Calculations on Sn4Zn3AuSr2 (space group P-4m2) with DFT-r2SCAN yield an energy above the ground-state hull of 19 meV per atom, an atomisation energy per atom of 2.88 eV/atom, a density of states at the Fermi level of 0.27 per eV per atom, a Sommerfeld constant without mass enhancement of 6.5 mJ/(mol K²), a crystal density of 7.06 g cm⁻³ and a ΔE_f with SOC of -0.437 eV/atom.

With PBEsol+DMFT, we obtain for ZnCr8Nb3 (space group P3m1) a Sommerfeld coefficient γ of 30.01 mJ/(mol K²).

Calculations on InTi3B (space group Pm-3m) with DFT-r2SCAN yield an energy above the ground-state hull of 21 meV per atom, an atomisation energy per atom of 5.00 eV/atom, a density of states at the Fermi level of 0.29 per eV per atom, a Sommerfeld constant without mass enhancement of 3.40 mJ/(mol K²) and a crystal density of 5.54 g cm⁻³.

Calculations on Al2PdRu (space group Fm-3m) with DFT-r2SCAN yield an energy above the ground-state hull of 56 meV per atom, an atomisation energy per atom of 5.24 eV/atom, a density of states at the Fermi level of 0.36 per eV per atom, a Sommerfeld constant without mass enhancement of 3.36 mJ/(mol K²) and a crystal density of 8.02 g cm⁻³.

With r2SCAN+U, we obtain for MnCsF4 (space group P4/n) a heat capacity at 50 K and constant volume of 42.6 J/(mol K), a heat capacity at 100 K and constant volume of 78.0 J/(mol K), a heat capacity at 200 K and constant volume of 114.0 J/(mol K), a heat capacity at 298 K and constant volume of 129.6 J/(mol K), a heat capacity at 600 K and constant volume of 143.4 J/(mol K) and a heat capacity at 1000 K and constant volume of 147.6 J/(mol K).

With PBEsol+DMFT, we obtain for the (001) Ti5C4O surface (space group Immm) (7.6 Å slab) a Sommerfeld coefficient γ of 6.42 mJ/(mol K²).

With DFT-r2SCAN, we obtain for SnGaZn4 (space group F-43m) an energy above the ground-state hull of 169 meV per atom, an atomisation energy per atom of 1.83 eV/atom, a density of states at the Fermi level of 0.33 per eV per atom, a Sommerfeld constant without mass enhancement of 4.68 mJ/(mol K²), a crystal density of 7.15 g cm⁻³ and a ΔE_f with SOC of 0.171 eV/atom.

Calculations on C49-TiSi2 (-1% equibiaxial strain in (100)) with PBEsol+DMFT yield a Sommerfeld coefficient γ of 1.866 mJ/(mol K²). Experiment gives TiSi2 (Fddd) a Sommerfeld coefficient of 3.36 mJ/(mol K²) (from 1.6 to 22 K, from the heat capacity, on a single crystal).

With DFT-r2SCAN, we obtain for Sc2S (space group P63/mmc) an energy above the ground-state hull of 70 meV per atom, an atomisation energy per atom of 5.02 eV/atom, a density of states at the Fermi level of 0.67 per eV per atom, a Sommerfeld constant without mass enhancement of 4.77 mJ/(mol K²) and a crystal density of 3.26 g cm⁻³.

Calculations on Mg8RhAg2 (space group Immm) with DFT-r2SCAN yield an energy above the ground-state hull of 36 meV per atom, an atomisation energy per atom of 2.45 eV/atom, a density of states at the Fermi level of 0.30 per eV per atom, a Sommerfeld constant without mass enhancement of 7.7 mJ/(mol K²) and a crystal density of 4.04 g cm⁻³.

With DFT-r2SCAN, we obtain for Ga3ZnAu4La2 (space group P-4m2) an energy above the ground-state hull of 0.0 meV per atom, an atomisation energy per atom of 3.88 eV/atom, a density of states at the Fermi level of 0.53 per eV per atom, a Sommerfeld constant without mass enhancement of 12.5 mJ/(mol K²), a crystal density of 10.71 g cm⁻³ and a ΔE_f with SOC of -0.754 eV/atom.

With r2SCAN+U, we obtain for TiMnGeO6 (space group P42nm) a S_vib at 50 K of 2.7 J/(mol K), a S_vib at 100 K of 18.9 J/(mol K), a S_vib at 200 K of 72.9 J/(mol K), a S_vib at 298 K of 127.8 J/(mol K), a S_vib at 600 K of 256.5 J/(mol K) and a S_vib at 1000 K of 364.5 J/(mol K).

Calculations on PaEuN2 (space group R-3m) with DFT-r2SCAN yield an energy above the ground-state hull of 0.0 meV per atom, an atomisation energy per atom of 6.21 eV/atom, a density of states at the Fermi level of 0.33 per eV per atom, a Sommerfeld constant without mass enhancement of 3.08 mJ/(mol K²), a crystal density of 10.58 g cm⁻³ and a ΔE_f with SOC of -1.703 eV/atom.

Calculations on PuCr4S8 (space group R-3m) with DFT-r2SCAN yield an energy above the ground-state hull of 35 meV per atom, an atomisation energy per atom of 4.33 eV/atom, a density of states at the Fermi level of 0.29 per eV per atom, a Sommerfeld constant without mass enhancement of 8.7 mJ/(mol K²), a crystal density of 4.54 g cm⁻³ and a ΔE_f with SOC of -1.190 eV/atom.

Calculations on ScFeSi (space group P4/nmm) with PBEsol+DMFT yield a Sommerfeld coefficient γ of 7.671 mJ/(mol K²).

Calculations on Ni5Ge (space group Cmmm) with PBEsol+DMFT yield a Sommerfeld coefficient γ of 31.752 mJ/(mol K²).

With DFT-r2SCAN, we obtain for Hf2In4Ga (space group P4/mbm) an energy above the ground-state hull of 13 meV per atom, an atomisation energy per atom of 3.88 eV/atom, a density of states at the Fermi level of 0.39 per eV per atom, a Sommerfeld constant without mass enhancement of 6.44 mJ/(mol K²), a crystal density of 9.46 g cm⁻³ and a ΔE_f with SOC of -0.291 eV/atom.

Calculations on InV2O5 (space group Cmcm) with r2SCAN+U yield an energy above the ground-state hull of 50 meV per atom, a density of states at the Fermi level of 0.20 per eV per atom, a Sommerfeld constant without mass enhancement of 3.84 mJ/(mol K²) and a crystal density of 5.08 g cm⁻³.

Calculations on MnNbSb (space group F-43m) with DFT-r2SCAN yield an energy above the ground-state hull of 121 meV per atom, an atomisation energy per atom of 4.22 eV/atom, a density of states at the Fermi level of 0.34 per eV per atom, a Sommerfeld constant without mass enhancement of 2.40 mJ/(mol K²), a crystal density of 7.96 g cm⁻³ and a ΔE_f with SOC of -0.147 eV/atom.

Calculations on AuMg4Sc5 (space group P4/mmm) with DFT-r2SCAN yield an energy above the ground-state hull of 32 meV per atom, an atomisation energy per atom of 3.25 eV/atom, a density of states at the Fermi level of 0.76 per eV per atom, a Sommerfeld constant without mass enhancement of 17.9 mJ/(mol K²), a crystal density of 3.86 g cm⁻³ and a ΔE_f with SOC of -0.217 eV/atom.

With PBEsol+DMFT, we obtain for Ru5Ge (space group P2/m) (+2% uniaxial strain along [010]) a Sommerfeld coefficient γ of 17.970 mJ/(mol K²).

Calculations on Ge50Se25Te25 glass with r2SCAN+rVV10 (remark: a learned potential made the glass) yield a S_vib(300 K) of 5.14 k_B per atom and a zero-point energy per atom of 23.6 meV per atom.

Calculations on Ni3Ta (space group Pm-3m) with PBEsol+DMFT yield a Sommerfeld coefficient γ of 31.768 mJ/(mol K²).

Calculations on AmCe3O8 (space group R-3m) with DFT-r2SCAN yield an energy above the ground-state hull of 9 meV per atom, an atomisation energy per atom of 6.63 eV/atom, a density of states at the Fermi level of 0.19 per eV per atom, a Sommerfeld constant without mass enhancement of 5.5 mJ/(mol K²), a crystal density of 8.24 g cm⁻³ and a ΔE_f with SOC of -3.588 eV/atom.

With PBEsol+DMFT, we obtain for Pt2CoAl2 (space group I4/mmm) (on the lattice of Ru2CoAl2) a Sommerfeld coefficient γ of 65.90 mJ/(mol K²).

Calculations on MgCuAgGa (space group F-43m) with DFT-r2SCAN yield an energy above the ground-state hull of 89 meV per atom, an atomisation energy per atom of 2.92 eV/atom, a density of states at the Fermi level of 0.20 per eV per atom, a Sommerfeld constant without mass enhancement of 1.88 mJ/(mol K²) and a crystal density of 7.15 g cm⁻³.

Calculations on V4Mo2N3 (space group C2) with PBEsol+DMFT yield a Sommerfeld coefficient γ of 22.500 mJ/(mol K²).

With PBEsol+DMFT, we obtain for TiBaP2 (space group R-3m) (in the unit cell of BaZrP2) a Sommerfeld coefficient γ of 2.072 mJ/(mol K²).

With DFT-r2SCAN, we obtain for γ-Y2Si2O7 (space group P21/c) a S_vib at 50 K of 10 J/(mol K), a S_vib at 100 K of 43 J/(mol K), a S_vib at 200 K of 118 J/(mol K), a S_vib at 298 K of 184 J/(mol K), a S_vib at 600 K of 336 J/(mol K) and a S_vib at 1000 K of 465 J/(mol K).

With DFT-r2SCAN, we obtain for Al3Co2Y (space group Cmcm) an energy above the ground-state hull of 82 meV per atom, an atomisation energy per atom of 4.49 eV/atom, a density of states at the Fermi level of 0.60 per eV per atom, a Sommerfeld constant without mass enhancement of 8.46 mJ/(mol K²) and a crystal density of 5.05 g cm⁻³.

Calculations on CeYS2F2 (space group P4mm) with DFT-r2SCAN yield an energy above the ground-state hull of 20 meV per atom, an atomisation energy per atom of 5.96 eV/atom, a density of states at the Fermi level of 0.015 per eV per atom, a Sommerfeld constant without mass enhancement of 0.18 mJ/(mol K²) and a crystal density of 5.28 g cm⁻³.

Calculations on NiBi2 with Sb on 3 of 16 Bi sites with DFT-r2SCAN yield a ΔV/V on formation from the elements of -13.2 %, a formation enthalpy of 0.00323 eV/atom and an energy above the convex hull of competing phases of 0.067 eV/atom.